- strontium tantalum nitride SrTaN$_{2}$ in R-3m, no. 166: a learned potential, quasi-harmonic to first order, at constant pressure, on a structure that the potential relaxed and DFT didn't molar heat capacity C$_{p}$ at 300 K using a machine-learning force field 82.8 J/(mol K)
- Pd2Ga in Pnma: a learned potential, quasi-harmonic to first order, at constant pressure, on a structure that the potential relaxed and DFT didn't molar heat capacity C$_{p}$ at 300 K using a machine-learning force field 73.2 J/(mol K)
- calcium samarium aluminum oxide Ca$_{2}$SmAlO$_{5}$ in P4mm, no. 99: PET-OMat, quasi-harmonic to first order, at constant pressure (on a structure that the potential relaxed and DFT didn't) molar heat capacity C$_{p}$ at 300 K using a machine-learning force field 185.4 J/(mol K)
- Ca4Pt7Ge6 in Im-3m: a learned potential, quasi-harmonic to first order, at constant pressure, on a structure that the potential relaxed and DFT didn't molar heat capacity C$_{p}$ at 300 K using a machine-learning force field 410 J/(mol K)
- thallium barium oxide Tl$_{2}$Ba$_{2}$O$_{3}$ in I2$_{1}$3, no. 199: a learned potential, quasi-harmonic to first order, at constant pressure, on a structure that the potential relaxed and DFT didn't molar heat capacity C$_{p}$ at 300 K using a machine-learning force field 166.6 J/(mol K)
- ZrAuGa in F-43m: PET-OMAD, quasi-harmonic to first order, at constant pressure (on a structure that the potential relaxed and DFT didn't) molar heat capacity C$_{p}$ at 300 K using a machine-learning force field 72.3 J/(mol K)
- Li3CoO4 in P-1: a learned potential, quasi-harmonic to first order, at constant pressure, on a structure that the potential relaxed and DFT didn't molar heat capacity C$_{p}$ at 300 K using a machine-learning force field 152.8 J/(mol K)
- filled skutterudite BaOs$_{4}$As$_{12}$: a learned potential, quasi-harmonic to first order, at constant pressure, on a structure that the potential relaxed and DFT didn't molar heat capacity C$_{p}$ at 300 K using a machine-learning force field 401 J/(mol K)
- MgZn12 in I4/mmm: a learned potential, quasi-harmonic to first order, at constant pressure, on a structure that the potential relaxed and DFT didn't molar heat capacity C$_{p}$ at 300 K using a machine-learning force field 334 J/(mol K)
- Ba$_{4}$Mo$_{13}$O$_{14}$N$_{7}$ in P4/mmm, no. 123: a learned potential, quasi-harmonic to first order, at constant pressure, on a structure that the potential relaxed and DFT didn't molar heat capacity C$_{p}$ at 300 K using a machine-learning force field 749 J/(mol K)
- Nb$_{4}$SnC$_{2}$As in P-6m2, no. 187: PET-OMAD, quasi-harmonic to first order, at constant pressure (on a structure that the potential relaxed and DFT didn't) molar heat capacity C$_{p}$ at 300 K using a machine-learning force field 168.8 J/(mol K)
- Ru$_{2}$NbAl intermetallic in Fm-3m, no. 225: PET-OMAD, quasi-harmonic to first order, at constant pressure (on a structure that the potential relaxed and DFT didn't) molar heat capacity C$_{p}$ at 300 K using a machine-learning force field 91.2 J/(mol K)
- samarium vanadium oxide SmVO$_{4}$ in I4$_{1}$/amd, no. 141: a learned potential, quasi-harmonic to first order, at constant pressure, on a structure that the potential relaxed and DFT didn't molar heat capacity C$_{p}$ at 300 K using a machine-learning force field 112.8 J/(mol K)
- cesium lithium scandium bromide Cs$_{2}$LiScBr$_{6}$ in Fm-3m, no. 225: PET-OMAD, quasi-harmonic to first order, at constant pressure (on a structure that the potential relaxed and DFT didn't) molar heat capacity C$_{p}$ at 300 K using a machine-learning force field 260 J/(mol K)
- Hf6OsSb2 in P-62m: PET-MAD, quasi-harmonic to first order, at constant pressure (on a structure that the potential relaxed and DFT didn't) molar heat capacity C$_{p}$ at 300 K using a machine-learning force field 220.5 J/(mol K)
- Tb$_{3}$Pd$_{4}$In intermetallic in Im-3m, no. 229: a learned potential, quasi-harmonic to first order, at constant pressure, on a structure that the potential relaxed and DFT didn't molar heat capacity C$_{p}$ at 300 K using a machine-learning force field 203.2 J/(mol K)
- layered LiCoO2 in R-3m: PET-OMAD, quasi-harmonic to first order, at constant pressure (on a structure that the potential relaxed and DFT didn't) molar heat capacity C$_{p}$ at 300 K using a machine-learning force field 74.4 J/(mol K) [experimental value: heat capacity = 71.56 J/(mol K) (298.15 K, adiabatic calorimetry)]
- Cu$_{3}$Si$_{5}$P$_{8}$ in C2, no. 5: a learned potential, quasi-harmonic to first order, at constant pressure, on a structure that the potential relaxed and DFT didn't molar heat capacity C$_{p}$ at 300 K using a machine-learning force field 330 J/(mol K)
- Lu2SnC in P63/mmc: a learned potential, quasi-harmonic to first order, at constant pressure, on a structure that the potential relaxed and DFT didn't molar heat capacity C$_{p}$ at 300 K using a machine-learning force field 90.8 J/(mol K)
- Au4Al in P213: a learned potential, quasi-harmonic to first order, at constant pressure, on a structure that the potential relaxed and DFT didn't molar heat capacity C$_{p}$ at 300 K using a machine-learning force field 124.5 J/(mol K)
- lanthanum nickel silicide LaNiSi in P2$_{1}$3, no. 198: a learned potential, quasi-harmonic to first order, at constant pressure, on a structure that the potential relaxed and DFT didn't molar heat capacity C$_{p}$ at 300 K using a machine-learning force field 69.6 J/(mol K)
- Sr$_{3}$BAsO$_{3}$ in P6$_{3}$/mmc, no. 194: a learned potential, quasi-harmonic to first order, at constant pressure, on a structure that the potential relaxed and DFT didn't molar heat capacity C$_{p}$ at 300 K using a machine-learning force field 158.4 J/(mol K)
- hexagonal HoPd6Ge3 in P-6m2, hexagonal: a learned potential, quasi-harmonic to first order, at constant pressure, on a structure that the potential relaxed and DFT didn't molar heat capacity C$_{p}$ at 300 K using a machine-learning force field 243 J/(mol K)
- magnesium nickel oxide Mg$_{4}$NiO$_{5}$ in R-3m, no. 166: PET-OMat, quasi-harmonic to first order, at constant pressure (on a structure that the potential relaxed and DFT didn't) molar heat capacity C$_{p}$ at 300 K using a machine-learning force field 197 J/(mol K)